Calculated properties

Task: estimate the r²SCAN with HSE06 band edges result for the GaP(001)/Nb interface (remark: this method failed a lab check: a barrier's change between two contacts on one III–V crystal; this method failed a lab check: a barrier's change between two nitrides or other such compounds on Si or Ge).
Answer: n-SBH 1.08 eV and p-SBH 1.16 eV

Task: estimate the DFT (r2SCAN) result for Hf3PbO8 (space group Immm) (-2% biaxial strain in the (001) plane).
Answer: lowest q = 0 optical phonon frequency ν_opt (minus sign if imaginary) 38.24 1/cm, mean high-frequency relative permittivity 4.665 and directionally averaged long-wavelength refractive index 2.160

Task: estimate the r²SCAN+U result for LaCeTi2O6 (space group Pmn21).
Answer: effective valence band density of states (300 K) 3.7e+20 per cm³ and separation of the two highest valence bands in the VBM spin channel 0.00 eV

Task: estimate the r²SCAN+rVV10 result for (C₄H₄N₂)(C₆H₂O₂F₄) (space group P1̄).
Answer: compression modulus 16 GPa

Task: estimate the HSE06 + SOC result for hole transport in BaPt₂S₃ (space group P4₁2₁2).
Answer: thermoelectric power (TEP) at 600 K with doping of 1e+18 per cubic centimetre 652 μV K⁻¹, thermoelectric power (TEP) at 600 K with doping of 1e+19 per cubic centimetre 455 μV K⁻¹, thermoelectric power (TEP) at 600 K with doping of 1e+20 per cubic centimetre 269 μV K⁻¹ and thermoelectric power (TEP) at 600 K with doping of 1e+21 per cubic centimetre 132 μV K⁻¹

Task: estimate the r²SCAN+rVV10 result for Sr6Nb2O11 (space group P1).
Answer: V/N 15 A^3/atom

Experimentally, BaZrS3 (Pnma) has a thermal conductivity of 1.55 W/(m K) (295 K, time-domain thermoreflectance).
Task: estimate the r²SCAN+rVV10 result for perovskite BaZrS3 (space group Pnma) (at 300 K).
Answer: phonon thermal conductivity along the a axis 1.9 W/m-K, b-axis lattice thermal conductivity 2.1 W/m-K and c-axis lattice thermal conductivity 1.8 W/m-K

Task: estimate the DFT (r2SCAN) result for CaLaGa3OS6 (space group P21).
Answer: Kurtz–Perry effective second-harmonic generation coefficient dKP 3.88 pm/V, maximum SHG coefficient d for parallel pump and harmonic polarizations 5.94 pm/V and Miller δ 0.058 pm/V

Q: What does DFT (r2SCAN) give for NiCr₃S₆ (space group R3̄)?
A: The net spin moment is 0.6 μB per atom.

Q: What does r²SCAN with HSE06 band edges give for N on O's site in BaZn2Si2O7 (space group Cmcm) (site 8g at 0.19 0.97 0.25)?
A: The emission linewidth at 300 K for electron capture by the 0 charge state is 0.75 eV.

Task: estimate the DFT (r2SCAN) result for Ti₅Co₆Ga (space group Immm).
Answer: computed electronic band gap 0.0 eV

Task: estimate the DFT-PBEsol result for Mn₄Zn₃GaPb₄ (space group Amm2) (remark: not the ground state; without LO-TO splitting).
Answer: highest Γ-point phonon frequency 246 1/cm

Q: What does DFT (r2SCAN) give for Fe₂WSi (space group P4/mmm)?
A: The ρλ along the worst axis is 31.7 ×10⁻¹⁶ Ω m².

Task: estimate the hybrid DFT (HSE06) result for the (101̄) face of CaLa₂PtO₆ (space group P2₁/c) (O-terminated, with O, O and La beneath, from the bulk band edges).
Answer: surface IP 5.5 eV

Q: What does DFT (r2SCAN) give for scheelite-type CaCrO₄ (T/K = 300)?
A: The intragranular κ_lat along the a axis (grain size 100 nm) is 3.4 W/m-K, the phonon thermal conductivity in the b direction inside one 100 nm grain is 3.4 W/m-K and the c-axis κph within one 100 nm crystallite is 2.4 W/m-K.

Q: What does r²SCAN with HSE06 band edges give for Cl incorporated on the O sublattice in Lu₂Mo₃O₁₂ (space group Pbcn) (8d site (0.17, 0.36, 0.21), growth conditions most favorable to the defect)?
A: The E_f(q = +1, EF = E_VBM) is -2.25 eV, the E_f(q = 0, EF = E_VBM) is 1.70 eV and the E_f(q = -1, EF = E_VBM) is 7.05 eV.

Q: What does DFT (r2SCAN) give for CaGa₄ (space group C2/m)?
A: The shortest Ga–Ga bond length is 2.46 Å and the dNN(Ca–Ga) is 3.22 Å.

Q: What does r²SCAN+rVV10 give for CuTiS2 (space group P-3)?
A: The maximum local magnetic moment is 0.32 μB, the spontaneous magnetization is 0.04 T and the magnitude of the spin polarisation of the Fermi-level density of states is 28 %.

Task: estimate the r²SCAN with HSE06 band edges result for N incorporated on the Se sublattice in ZnGa₂Se₄ (space group P4̄2m) (under the most favorable growth conditions for the defect) (remark: further charges may be stable).
Answer: formation energy with the Fermi level at midgap 2.48 eV

Task: estimate the r²SCAN+rVV10 result for HgS (space group Pm-3n).
Answer: number of 5d electrons per mercury atom in filled states 9.9, centroid of the occupied Hg 5d PDOS (E_VBM = 0) -6.38 eV, number of 3p electrons per sulfur atom in filled states 5.0 and centroid of the occupied S 3p PDOS (E_VBM = 0) -2.57 eV

Task: estimate the mBEEF result for ZrNbSn₂S₈ (space group Pm).
Answer: density of states N(E) averaged over approximately EF ± 0.4 eV 0.207 states/eV per atom

Q: What does PET-OMat-S (machine-learned potential) give for CaSn4Se5 (space group R-3m)?
A: The compression modulus is 46 GPa.

Q: What does hybrid DFT (HSE06) give for RuTa4S8 (space group P63/mmc)?
A: The computed band gap including spin-orbit coupling is 0.00 eV.

Experimentally, unstrained Sc2O3 (Ia-3) has a static permittivity of 14.
Q: What does DFT-PBEsol give for monoclinic Sc₂O₃ (+1.5% strain along [001], no Poisson relaxation)?
A: The static dielectric constant κ is 26.

Q: What does HSE06 + SOC give for BaAg₂SnSeS₃ (space group P1)?
A: The conductivity-to-relaxation-time ratio (undoped, most conductive direction, 600 K) is 2.8e-05 ×10¹⁸ per Ω m s, the conductivity-to-relaxation-time ratio (undoped, most conductive direction, 900 K) is 0.0025 ×10¹⁸ per Ω m s, the σ/τ (no doping, second principal direction, T = 600 K) is 2.2e-05 ×10¹⁸ per Ω m s, the σ/τ (no doping, second principal direction, T = 900 K) is 0.0020 ×10¹⁸ per Ω m s, the smallest eigenvalue of the σ/τ tensor at zero doping and 600 K is 1.3e-05 ×10¹⁸ per Ω m s and the smallest eigenvalue of the σ/τ tensor at zero doping and 900 K is 0.0012 ×10¹⁸ per Ω m s.

Task: estimate the hybrid DFT (HSE06) result for Sm₄PdO₇ (space group P1̄) (remark: 4f levels left out).
Answer: computed minimum direct energy gap 2.88 eV and computed band gap including spin-orbit coupling 2.75 eV

Task: estimate the hybrid DFT (HSE06) result for the (101) surface of MnPd4Al5 (space group P4/mmm) (11.8 Å film).
Answer: density of states N(E) averaged over approximately EF ± 0.2 eV 0.295 states/eV per atom, spin polarization near the Fermi level -5.61 % and maximum local spin moment 3.852 μB

Q: What does r²SCAN with HSE06 band edges give for Cr on Sc's site in ScAlO3 perovskite (space group Pnma)?
A: The 300 K emission peak width (FWHM) for capture of a VBM hole by the -1 charge state is 0.72 eV.

Q: What does DFT (r2SCAN) give for beta-Nb2N (space group P-31m)?
A: The V/N is 13 A^3/atom.

Task: estimate the hybrid DFT (HSE06) result for Ge incorporated on the P sublattice (site 1 of 2) in ordered AlP₀.₄As₀.₄Sb₀.₂ (space group Cm) (on 1 of 10 sublattice sites).
Answer: computed largest Eg near the Fermi energy 1.280 eV and computed highest occupied to lowest unoccupied eigenvalue gap 0.000 eV

Q: What does DFT (r2SCAN) give for the (101̄1) face of Ba₄HfRu₃O₁₂ (space group R3̄m) (terminated by half a layer of Hf, with Ba beneath)?
A: The outward displacement of the outermost Hf atoms relative to the slab centre is -0.21 Å.

Task: estimate the hybrid DFT (HSE06) result for C₁₃H₁₁N (space group P2₁).
Answer: computed minimum direct energy gap 3.96 eV and computed band gap including spin-orbit coupling 3.87 eV